Computed values

Cu2C5NH4SBr (Pc, No. 7)
functional: DFT (r2SCAN)
volume: 13.0 Å³ per atom
observed: volume = 13.11 Å³/atom (298 K, diffraction)

Ba2Nb2O7 (C2/m), at 8 GPa
functional: DFT (r2SCAN)
lowest optical phonon at the zone centre (negative if imaginary): -73.54 cm⁻¹

kosmochlor (CrNaSi2O6)
functional: BEEF-vdW
isotropic shear modulus: 71.0 GPa
isotropic Young's modulus: 177 GPa
isotropic Poisson's ratio: 0.245
elastic constant C11: 204 GPa
elastic constant C12: 80.6 GPa
elastic constant C13: 51.3 GPa

quartz-type germania, N replacing O
functional: PBE0
transition level above valence band (+1/0): 1.81 eV
transition level above valence band (0/-1): 3.91 eV

rubidium perchlorate (RbClO4) (Pnma, No. 62)
functional: DFT (r2SCAN)
elastic constant (C11): 28.5 GPa
elastic constant (C12): 19.3 GPa
elastic constant (C13): 8.7 GPa
elastic constant (C22): 27.0 GPa
elastic constant (C23): 9.5 GPa
elastic constant (C33): 35.8 GPa

S4Br2O15 (P1, No. 1)
functional: r2SCAN+rVV10
energy above hull: 37 meV/atom
cohesive energy: 3.62 eV/atom
density: 3.06 g/cm³

Bi3Ca2 (C2/m, No. 12)
functional: hybrid DFT (HSE06)
theoretical band gap: 0.00 eV

Ti2TlC (P63/mmc)
functional: HSE06 with spin–orbit coupling
undoped Seebeck coefficient with scattering by density of states (300 K): 4 μV/K
undoped Seebeck coefficient with scattering by density of states (600 K): 6 μV/K

Sr6PdZn5 (Cmmm)
functional: DFT (r2SCAN)
unscreened plasma energy of free electrons: 4.15 eV
least unscreened plasma energy over polarisations: 3.97 eV
lowest plasmon: 9.54 eV
plasmonic quality −ε1/ε2 at 633 nm: 0.51
sunlight absorbed by an opaque piece: 34 %
daylight through a 10 nm film: 44 %

(010) Al4Cu3Si4 surface (Ibam, No. 72)
functional: DFT-PBEsol
surface energy: 0.96 J/m²

Al2GaP3 (Imm2, No. 44), uniaxial strain ∥ [100]: -1%
functional: B3LYP
theoretical smallest direct gap: 3.212 eV

Cu3AsSe4 (Pmn21), (010) surface, 13.4 Å film
functional: DFT-PBEsol
surface energy: 0.31 J/m²

VAl2La3O9 (C2/m, No. 12)
functional: r2SCAN+U shifted to the HSE06 gap
refractive index at long wavelengths: 2.08
electronic permittivity: 4.34
refractive index at 589 nm: 2.13
birefringence at long wavelengths: 0.035
birefringence at 589 nm: 0.038
onset of direct absorption at 1 per μm: 3.72 eV

Rh3Sr2 (Cmce, No. 64)
functional: DFT (r2SCAN)
permittivity at 633 nm (ε1): 0.92
permittivity at 633 nm (ε2): 16

PtHf2Se3Te3, neutral Hf vacancy (next to 3 Se and 3 Te) in a sheet, 27-atom simulation cell
functional: DFT (r2SCAN)
height between the outermost atoms: 3.454 Å
mean outward shift of the defect site's first shell of neighbours: -0.052 Å
largest shift of a host atom: 0.618 Å

Sr5NpN5 (C2)
functional: DFT (r2SCAN)
nearest neighbours (Np–N): 2.17 Å
nearest neighbours (Sr–N): 2.55 Å

Al2InN3 (Cmc21, No. 36)
functional: hybrid DFT (HSE06)
volume: 11.8 Å³ per atom

ErNiGa4 (Cmcm)
functional: DFT (r2SCAN)
remark: 4f moments left out
magnetic moment: 0.00 μB per atom

Sn2PdMg4 (Cmmm, No. 65)
functional: DFT (r2SCAN)
states at Fermi level with spin-orbit coupling: 0.31 per eV per atom

AgKBr4 (C2/c, No. 15)
functional: r2SCAN+rVV10
distance to the next valence band: 0.00 eV

Fd-3m MgAl2O4(110) on F-43m ZnSe(110)
functional: r2SCAN+rVV10 with HSE06 band edges
valence offset (film less substrate): -2.79 eV
conduction offset (film less substrate): 2.14 eV

Zr3TiAs2P2 (P3m1)
functional: DFT (r2SCAN)
plasma frequency: 2.75 eV
rms Fermi velocity: 4.18 ×10⁵ m/s
resistivity times mean free path: 29.6 ×10⁻¹⁶ Ω m²
lowest plasma frequency: 2.02 eV
highest plasma frequency: 3.06 eV
resistivity times mean free path along best axis: 24.7 ×10⁻¹⁶ Ω m²

cesium cadmium nitrite (CsCd(NO2)3) (R3, No. 146)
functional: DFT (r2SCAN)
distance to the next valence band: 0.00 eV

W2LuLiO8 (P2/c, No. 13)
functional: DFT (r2SCAN)
electron mass (along b): 3.2 m_e
electron mass (at 4° from a): 4.6 m_e
electron mass (at 4° from the normal to the ab plane): 11 m_e

Pd3RhSc4 (P4/mmm, No. 123)
functional: DFT (r2SCAN)
mean interband ε2 from 800 to 2500 nm: 18

SrCu2F8 (I422)
functional: DFT (r2SCAN)
formation energy: -2.31 eV per atom

strontium metaborate (SrB2O4) (P21/c, No. 14), 600 K
functional: DFT (r2SCAN)
median speed (heat carriers along the best direction): 2.6 km/s
median lifetime (heat carriers along the best direction): 3.9 ps

wurtzite aluminum nitride, S replacing N complexed with O replacing N
functional: hybrid DFT (HSE06)
remark: shallow levels aren't counted
highest stable charge: 2 e
lowest stable charge: 0 e

Ni2RhPd (P4/mmm)
functional: DFT (r2SCAN)
volume: 12.7 Å³ per atom

Nb3ZrO6 (R-3, No. 148)
functional: r2SCAN with spin–orbit coupling
remark: The undoped crystal's own electrons and holes change the coefficient by 10 μV/K or more up to 10¹⁸ per cm³ at 900 K, and the second set's often at heavier doping and lower temperature too. Those values hang on the gap, and on giving electrons and holes the same relaxation time. r2SCAN usually makes a gap too narrow. HSE06 gives these bands a gap of 1.93 eV
undoped carriers of each sign (600 K): 5.8e+15 per cm³
undoped carriers of each sign (900 K): 5.1e+17 per cm³

TaInSr2O6 (P21/c, No. 14), Mg replacing In
functional: r2SCAN with HSE06 band edges
transition level above valence band (0/-1): 0.96 eV
transition level below conduction band (0/-1): 4.89 eV

WSi2/InAs (100) stack
functional: r2SCAN with HSE06 band edges
remark: this method failed a lab check: a barrier's change between two contacts on one III–V crystal; this method failed a lab check: a barrier's change between two nitrides or other such compounds on Si or Ge
electron barrier: -0.280 eV
hole barrier: 0.529 eV